Computed values

Q: What does r2SCAN+rVV10 give for bismuth iridium oxide (BiIrO3) [Pnma, No. 62]?
A: The volume is 12.2 Å³ per atom.

Task: estimate the PET-MAD-S 1.6 (machine-learned potential) result for a (10-10) slab of TaZn3 intermetallic [P63/mmc, No. 194] (11.9 Å film).
Answer: surface energy 1.90 J/m²

Task: estimate the M06-SX result for P [P42/mnm, No. 136].
Answer: calculated band gap 0.00 eV
Experimentally, P (black phosphorus (orthorhombic), Cmce) has a band gap of 0.33 eV (4.4 K, scanning tunneling spectroscopy).

Q: What does HSE06+SOC give for holes in rock-salt MgSe [Fm-3m, No. 225]?
A: The highest power factor over relaxation time (with a coefficient of at least 100 microvolt per K, 300 K) is 11 ×10¹⁰ W/(m K² s).

Q: What does HSE06 give for Al2B3P4Sb [R3m]?
A: The lowest optical phonon at the zone centre (negative if imaginary) is 80.34 cm⁻¹.

Q: What does r2SCAN+rVV10 give for C12H8N2O6U [Cc, No. 9]?
A: The nearest neighbours (H–C) is 1.08 Å, the nearest neighbours (C–O) is 1.22 Å, the nearest neighbours (N–C) is 1.34 Å and the nearest neighbours (U–O) is 1.77 Å.

Task: estimate the HSE06 result for a (100) slab of AgC6F5 [Cmcm, No. 63] (terminated by 2 F over 2 C, from the bulk band edges).
Answer: surface electron affinity 3.18 eV

Q: What does r2SCAN+rVV10 give for magnesium mercury zinc selenide (MgHgZn2Se4) [I-42m, No. 121]?
A: The electrons per atom (filled shells, Hg 5d) is 10, the band centre from the valence band top (filled shells, Hg 5d) is -6.27 eV, the electrons per atom (filled shells, Zn 3d) is 10, the band centre from the valence band top (filled shells, Zn 3d) is -6.31 eV, the electrons per atom (filled shells, Se 4p) is 5.2 and the band centre from the valence band top (filled shells, Se 4p) is -2.23 eV.

Q: What does r2SCAN+rVV10 give for the (0001) surface of 1T-ZrS2 [P-3m1]?
A: The surface energy is 0.16 J/m².

Task: estimate the r²SCAN result for SrRhZnIn intermetallic [R3m, No. 160].
Answer: resistivity times mean free path along worst axis 45.8 ×10⁻¹⁶ Ω m²

Task: estimate the r2SCAN+rVV10 with HSE06 band edges result for a nitrogen dopant on a selenium site in ordered Mg0.5Cd0.5Se [P3m1, No. 156] (site 1b at 1/3 2/3 0.11, in the growth that favours it most).
Answer: formation energy with Fermi level in mid gap 2.32 eV

Q: What does r²SCAN give for Co4Ge3As [Pm]?
A: The energy of formation is -0.12 eV per atom.

Task: estimate the r²SCAN result for SmAsO4 [I41/a].
Answer: energy of formation -2.60 eV per atom

Q: What does HSE06 give for Ca3BN3 [P63/m, No. 176]?
A: The calculated least direct gap is 2.30 eV and the calculated band gap with spin-orbit coupling is 2.30 eV.

Task: estimate the r²SCAN result for barium strontium aluminum germanide (Ba2SrAl2Ge2) [Immm, No. 71].
Answer: shear modulus 23.7 GPa, Young's modulus 58.3 GPa, Poisson ratio 0.23, density 4.33 g/cm³, hydrostatic bulk modulus 35.7 GPa and universal anisotropy index 0.57

Task: estimate the r²SCAN result for lanthanum yttrium oxide (La3Y13O24) [P1, No. 1] (remark: signs depend on the cell's orientation).
Answer: electrons' part of the Pockels coefficient (r32) 0.02 pm/V, electrons' part of the Pockels coefficient (r13) -0.01 pm/V, electrons' part of the Pockels coefficient (r21) 0.06 pm/V, electrons' part of the Pockels coefficient (r62) 0.06 pm/V, electrons' part of the Pockels coefficient (r31) 0.01 pm/V and electrons' part of the Pockels coefficient (r11) -0.09 pm/V